IrWZn (P4/nmm, #129), 193Ir Mössbauer spectrum
functional: r2SCAN
Ir isomer shift δ (vs. Ir metal): 0.32 mm/s

AlCTaZr (P-6m2, #187)
functional: r2SCAN
optical absorption per unit volume of a small spherical particle in water between 400 and 700 nm: 14 μm²/μm³
optical absorption per unit volume of a small spherical particle in water between 700 and 1350 nm: 5.6 μm²/μm³

Ba3MnO15Ta4 (P4/mbm, #127)
functional: r2SCAN
slowest spin-wave velocity vsw: 1.7 km s⁻¹

ordered Hf0.75Ti0.25 (Imm2, #44)
functional: r2SCAN
CIELAB lightness L*: 82
CIELAB a*: -3
colour coordinate b*: 4
chroma in the CIE L*a*b* colour space: 5

BaN2Zr (P4/nmm, #129)
functional: WC
calculated minimum direct energy gap: 1.041 eV
measured: smallest direct gap 1.99 eV (298 K, diffuse reflectance)

C14H18BrNO3 (P-1, #2)
functional: r2SCAN+rVV10
mean atoms-in-molecules (AIM) basin volume for C: 9.2 Å3
mean atoms-in-molecules (AIM) basin volume for H: 6.4 Å3
mean atoms-in-molecules (AIM) basin volume for O: 16.6 Å3
mean atoms-in-molecules (AIM) basin volume for N: 13.2 Å3
mean atoms-in-molecules (AIM) basin volume for Br: 35.7 Å3

CaMn3O12Sn4 (Im-3, #204)
functional: r2SCAN+U
E_form: -2.1 eV per atom

TiMo2AlC2 (P63/mmc)
functional: r2SCAN
magnitude of the Mo quadrupole coupling constant: 1.20 MHz
highest NQR transition frequency for Mo: 0.359 MHz
Vzz(Al): -4.07 ×10²¹ V/m²
EFG asymmetry parameter η at the Al site: 0.00
magnitude of the Al quadrupole coupling constant: 14.4 MHz
highest NQR transition frequency for Al: 4.33 MHz

GaTaO4 (gallium orthotantalate) (Cmmm, #65), holes
functional: HSE06 with spin–orbit coupling
Seebeck coefficient (1e+18 cm⁻³ doping, 300 K): 563 μV K⁻¹
Seebeck coefficient (1e+19 cm⁻³ doping, 300 K): 366 μV K⁻¹
Seebeck coefficient (1e+20 cm⁻³ doping, 300 K): 179 μV K⁻¹
Seebeck coefficient (1e+21 cm⁻³ doping, 300 K): 54 μV K⁻¹

AuGa4Mg5 (P4/mmm, #123)
functional: r2SCAN
mean atoms-in-molecules (AIM) basin volume for Mg: 6.4 Å3
mean atoms-in-molecules (AIM) basin volume for Au: 31.6 Å3
mean atoms-in-molecules (AIM) basin volume for Ga: 30.1 Å3

diamond cubic elemental silicon (Fd-3m, #227), Si 2p3/2 photoelectron line
functional: HSE06
core-level-to-VBM binding energy difference: 98.82 eV

Al2CS (I-42d), Ag on Al's site
functional: the study of a defect (r2SCAN, along one configuration coordinate)
FWHM of the defect emission band at 300 K: 0.33 eV
Huang–Rhys parameter S of the defect center: 5.6